DFT results

## Cr1 Cs2 F6 Na1 [No. 166]
DFT (PBE) results
net magnetization: 0.30 μ_B/atom

## Ba3 P14 [No. 164]
r²SCAN+rVV10 results
density: 3.06 g cm⁻³
formation energy with respect to competing phases: 90 meV atom⁻¹
E_coh: 3.85 eV/atom

## rock-salt SrO [No. 225], P = 6 GPa
PET-OMAD-S (machine-learned potential) results
compression modulus: 122 GPa
experiment: SrO (Fm-3m) at ambient pressure: bulk modulus = 88 GPa (ultrasonic pulse-echo)

## Ga1 Sb1, (001) plane strained biaxially by +2.4%, remaining dimensions unchanged
PBE+D3 results
strain energy E_s: 10.56 meV atom⁻¹
⟨σ_∥⟩ (tension positive): 2.397 GPa

## A15 Mo3Pt
r²SCAN, for the best-conducting or the mean polarisation results
energy of the lowest-lying plasmon mode for the most conducting or the mean polarization: 11.14 eV

## Br2 Mn1 [No. 8]
r²SCAN+rVV10 results
density: 4.38 g cm⁻³
formation energy with respect to competing phases: 48 meV atom⁻¹
E_coh: 3.31 eV/atom
experiment: Br2 Mn1 (P-3m1): cohesive energy = 3.09 eV per atom (heats of formation); Br2 Mn1 (hexagonal, P-3m1): density = 4.38 g/cm³

## As4 I2 Se5 [No. 166]
HSE06 hybrid DFT results
theoretical lowest direct bandgap: 1.00 eV

## K2 Pt1 [No. 225]
PET-OMAD-S (machine-learned potential) results
volume: 34.9 Å3/atom

## Gd2CHF [P3m1]
r2SCAN meta-GGA results
density: 7.63 g cm⁻³
formation energy with respect to competing phases: 22 meV atom⁻¹
E_coh: 5.34 eV/atom

## Bi1 Cs1 Pb1 Se3 [No. 156], nonmagnetic calculation
r²SCAN+rVV10 results
volume: 32.2 Å3/atom

## NaCl-type SrSe
HSEsol results
net magnetization: 0.00 μ_B/atom

## Ba4PtHg3 [Im-3m]
DFT (PBEsol) results
theoretical electronic band gap: 0.00 eV

## ordered Sc0.5In0.5N [No. 156], +2.4% (0001) biaxial strain
DFT (PBEsol) results
compression modulus: 103 GPa

## Ir1 Pt1 Rh1 [No. 99]
r2SCAN meta-GGA results
theoretical electronic band gap: 0.00 eV

## As1 Ga1
r²SCAN+rVV10 results
volume: 22.5 Å3/atom
experiment: volume = 22.59 Å³/atom (diffraction)

## Mn4SiO6 [I-4], double counting: following, kelvin: 600
PBEsol+DMFT at 600 K, paramagnetic results
E_g (DMFT, paramagnetic): 3.5 eV
largest PM-state long-lived site magnetic moment along one axis calculated with DMFT: 4.8 Bohr magnetons
largest instantaneous local magnetic moment along one axis from DMFT: 4.86 Bohr magnetons

## cubic Laves phase ZrW2
r2SCAN meta-GGA results
formation enthalpy: -0.14 eV/atom

## antifluorite Li2S
DFT (PBE) results
volume: 15.5 Å3/atom
experiment: volume = 15.62 Å³/atom (diffraction)

## Hf2 Li1 Rh3 [No. 164]
DFT (PBEsol) results
volume: 15.4 Å3/atom

## SrSbF [P4/nmm]
r²SCAN+rVV10 results
formation enthalpy: -2.47 eV/atom

## YNiAl4Ge2 [R-3m]
r2SCAN meta-GGA results
formation enthalpy: -0.56 eV/atom

## La1 O1 P1 Ru1 [No. 129]
r2SCAN meta-GGA results
formation enthalpy: -2.25 eV/atom

## Ca1 Ge1 H1 Rh1 [No. 129]
DFT (PBE) results
density: 5.50 g cm⁻³
formation energy with respect to competing phases: 21 meV atom⁻¹
E_coh: 4.10 eV/atom
DOS(E_F): 0.21 per eV per atom

## Cs2 Si1 Te3 [No. 12]
DFT (PBE) results
density: 3.73 g cm⁻³
formation energy with respect to competing phases: 32 meV atom⁻¹
E_coh: 2.89 eV/atom

## RuRh5 [C2/m], (100) surface, 22.7 Å film
DFT (PBE) results
theoretical electronic band gap: 0.00 eV

## Cd1 Cl1 F1 [No. 74]
r2SCAN meta-GGA results
density: 4.32 g cm⁻³
E_coh: 2.97 eV/atom

## LiMgNiBe3 [R3m]
r2SCAN meta-GGA results
lowest zone-center optical phonon frequency: 244 1/cm
highest Γ-point phonon frequency without LO–TO splitting: 595 1/cm

## O6 Re1 Sr2 Ti1 [No. 87]
r²SCAN+U results
volume: 12.2 Å3/atom

## wurtzite SiC, -1.5% (10-10) biaxial strain
PET-OMat-S+D3(BJ) (machine-learned potential) results
volume: 10.0 Å3/atom
experiment: unstrained SiC (P63mc): volume = 10.34 Å³/atom (diffraction)

## Cl4 Fe1 Rb2 [No. 139]
r²SCAN+U results
volume: 29.0 Å3/atom

## ordered Sr0.5Ca0.5ZrO3 [No. 26]
r2SCAN meta-GGA results
formation enthalpy: -3.58 eV/atom

## TaVO5 [Cc]
r²SCAN, of the electrons alone, at long wavelengths results
refractive index: 2.183
refractive index anisotropy (Δn): 0.165